{"formula": "strontium nickel fluoride (SrNi2F6)", "sg": "P-31m", "xc": "r²SCAN+U", "isochoric specific heat capacity (298 K) [J/g·K]": 0.605}
{"formula": "Sc2Ti2GeSi", "sg": "P4mm", "case": "Ge/Si site exchange, charge: 0", "xc": "r2SCAN meta-GGA", "formation energy of a pair of neighbouring anti-site defects [eV]": 0.00}
{"formula": "melt-quenched amorphous 53HfO2–35BaO–12ZrO2 (mol%)", "xc": "r²SCAN+rVV10", "remark": "a learned potential made the glass; this method failed its lab check; its conductivities tend to be low", "harmonic Allen-Feldman heat conductivity at 300 K [W/mK]": 0.590, "thermal diffusivity (300 K) [mm²/s]": 0.282}
{"formula": "cesium strontium magnesium chloride (Cs3SrMg2Cl9)", "sg": "P-3m1", "xc": "r²SCAN+rVV10", "ab-plane hole mass [m_e]": 2.3, "effective mass of holes in the c direction [m_e]": 2.7}
{"formula": "Ag2In2TeS3", "sg": "C2", "xc": "r²SCAN+rVV10", "calculated density [g/cm3]": 5.29, "E_hull (compound itself excluded from the hull) [meV/atom]": 43, "cohesive energy E_c [eV/atom]": 3.40}
{"formula": "LaCrOS2", "sg": "Pnma", "case": "(100) surface, ending in S over Cr, from the bulk band edges", "xc": "HSE06 hybrid DFT", "surface electron affinity [eV]": 3.71}
{"formula": "Ti2AlN(0001) grown on CuGaTe2(103)", "xc": "r²SCAN+rVV10", "remark": "this method failed a lab check: work of separation", "W_sep [J m-2]": 2.95}
{"formula": "InZn2Sn intermetallic", "sg": "Fm-3m", "xc": "r2SCAN meta-GGA", "mean density of states in a window of roughly ±0.2 eV centred on E_F [states/eV per atom]": 0.416, "direction-averaged Drude plasma frequency [eV]": 10.56, "(ρλ)_avg over directions [10⁻¹⁶ Ω m²]": 7.036}
{"formula": "cobalt zirconium bromide (CoZrBr6)", "sg": "C2/c", "xc": "r²SCAN+U+rVV10", "rms vibrational amplitude of cobalt along a single axis at T = 298 K [Å]": 0.142, "rms vibrational amplitude of zirconium along a single axis at T = 298 K [Å]": 0.133, "rms vibrational amplitude of bromine along a single axis at T = 298 K [Å]": 0.147}
{"formula": "LaAgSbF", "sg": "P4/nmm", "case": "-3% strain along [001], no Poisson relaxation", "xc": "MS-B86bl", "mean density of states in a window of roughly ±0.2 eV centred on E_F [states/eV per atom]": 0.031}
{"formula": "Rb2HgO2(001) deposited on hexagonal CdS(10-10)", "xc": "r²SCAN+rVV10 with HSE06 band edges", "valence band lineup (Rb2HgO2 measured from CdS) [eV]": 0.08, "conduction band lineup (Rb2HgO2 measured from CdS) [eV]": 1.28}
{"formula": "Cs8At3Cl4", "sg": "C2/m", "xc": "r²SCAN+rVV10", "PDOS(E_F) of astatine 6p orbitals per eV per atom of At": 0.008, "PDOS(E_F) of chlorine 3p orbitals per eV per atom of Cl": 0.004}
{"formula": "orthorhombic Ga2Se3", "sg": "Imm2", "xc": "r²SCAN with independent particles and HSE06's gap, at long wavelengths", "Δn(ω→0) in the IPA": 0.099, "independent-particle refractive index in the long-wavelength limit": 2.68, "observed": "Ga2Se3 (F-43m): refractive index 2.7 (Wemple-DiDomenico fit to the index from reflectance below the gap)"}
{"formula": "magnesium lead tin selenide (Mg2PbSnSe4)", "sg": "Pmm2", "xc": "DFT (PBEsol)", "G_Hill [GPa]": 30.10, "E_Hill [GPa]": 77.03, "polycrystalline Poisson's ratio ν (Hill average)": 0.280, "isotropic aggregate V_P [km/s]": 4.072, "transverse wave speed c_T in a polycrystalline solid [km/s]": 2.252}
{"formula": "BiGaO2S", "sg": "P4mm", "xc": "r²SCAN shifted to the HSE06 gap", "RI (long-wavelength limit)": 2.47, "electronic contribution to the dielectric constant": 6.12, "n(589 nm)": 2.59, "birefringence in the long-wavelength limit": 0.126, "optical anisotropy Δn (589 nm)": 0.162, "direct absorption onset at α = 1 μm⁻¹ [eV]": 3.71}
{"formula": "Cr2Al intermetallic", "sg": "P-3m1", "xc": "r2SCAN meta-GGA", "magnetic moment per atom [μ_B/atom]": 0.00}
{"formula": "Ti2Zr4B3C", "sg": "C2", "xc": "HSE06 hybrid DFT", "calculated E_gap [eV]": 0.00}
{"formula": "LaZnPO", "sg": "P4/nmm", "case": "Mg_{La} center", "xc": "HSE06 hybrid DFT", "(−/0) CTL above the VBM [eV]": 0.02, "(−/0) CTL below the CBM [eV]": 1.42}
{"formula": "1T-TiSe2", "sg": "P-3m1", "xc": "r²SCAN+rVV10", "CIELAB lightness L*": 66, "a*": 14, "color parameter b*": 10, "metric chroma C*_ab": 18}
{"formula": "Mg4PdAl intermetallic", "sg": "I422", "xc": "r2SCAN meta-GGA", "unscreened free-carrier plasma energy ħω_p [eV]": 5.85, "minimum Drude plasma frequency over polarization directions [eV]": 5.61, "first (lowest) plasmon energy [eV]": 11.90, "quasi-static Q_LSPR (−ε_1/ε_2) at 633 nm": 1.2, "opaque-surface solar absorptance α_sol [%]": 22, "visible light transmittance of a 10 nm film [%]": 26}
{"formula": "Zn2SnSiP4", "sg": "I-4", "xc": "r2SCAN meta-GGA", "energy above the hull (EAH) [meV/atom]": 9, "cohesive energy E_c [eV/atom]": 3.38, "calculated density [g/cm3]": 4.03, "ΔE_f with SOC [eV/atom]": -0.330}
{"formula": "LaIr2Al3 intermetallic", "sg": "P6/mmm", "xc": "r2SCAN meta-GGA", "ΔH_f [eV/atom]": -0.83}
{"formula": "calcium gallium nitride (CaGaN)", "sg": "P4/nmm", "case": "p-type carriers", "xc": "HSE06 + spin-orbit coupling", "thermopower S with 1e+18 carriers/cm³ at 600 K [uV/K]": -8, "thermopower S with 1e+19 carriers/cm³ at 600 K [uV/K]": -8, "thermopower S with 1e+20 carriers/cm³ at 600 K [uV/K]": -8, "thermopower S with 1e+21 carriers/cm³ at 600 K [uV/K]": -10}
{"formula": "trirutile-type NiTa2O6", "case": "Mo_{Ni} center, 1 in every 4 substituted", "xc": "AM05", "net spin magnetic moment per cell [μ_B]": 7.908, "maximum local spin moment [μ_B]": 2.124}
{"formula": "zirconium niobium carbide (Zr3NbC4)", "sg": "Pm-3m", "xc": "r2SCAN meta-GGA", "shear modulus of elasticity [GPa]": 189, "Young's modulus [GPa]": 454}
{"formula": "Sr2Ca2SbAsO", "sg": "I4mm", "case": "evaluated at temperature T = 300 K", "xc": "r²SCAN+rVV10", "force from third-order IFCs as % of that from second-order IFCs at classical thermal displacements": 15, "percent 4-phonon contribution to τ⁻¹ of heat-carrying phonons": 12, "tunnelling contribution as a percentage of thermal conductivity": 3}
{"formula": "AuSbTe2", "sg": "R-3m", "xc": "r²SCAN+rVV10", "Sb-site V_zz [×10²¹ V/m²]": -1.81, "EFG asymmetry (Sb)": 0.00, "magnitude of e²qQ/h at the Sb site [MHz]": 23.7, "position of the highest-frequency peak in the antimony NQR spectrum [MHz]": 7.12, "Te-site V_zz [×10²¹ V/m²]": 1.84, "EFG asymmetry (Te)": 0.00}
{"formula": "Ru", "sg": "Fm-3m", "xc": "LAK", "V/N [A^3/atom]": 14.1, "observed": "Ru (P63/mmc): volume 13.57 Å³/atom (diffraction)"}
{"formula": "BaV3NS4", "sg": "P21/c", "xc": "r2SCAN meta-GGA", "calculated minimum vertical gap between the valence and conduction bands [eV]": 0.68}
{"formula": "strontium mercury neptunium bromide (SrHgNpBr6)", "sg": "P312", "xc": "r²SCAN+rVV10", "occupied Br 4p band center relative to the valence band maximum [eV]": -2.95}
{"formula": "lithium cobalt oxide (Li8CoO6)", "sg": "P63cm", "xc": "r²SCAN+U and HSE06", "max. thickness-shear k² [%]": 0.1, "maximum e_31,f of a clamped film [C/m²]": 0.12, "maximum harvesting FOM (e_31,f)²/(ε_0ε_r) [GPa]": 0.2}
{"formula": "Cd4SSe2Te", "sg": "Cmmm", "xc": "SevenNet-l3i5 (machine-learned potential)", "B_0 [GPa]": 59}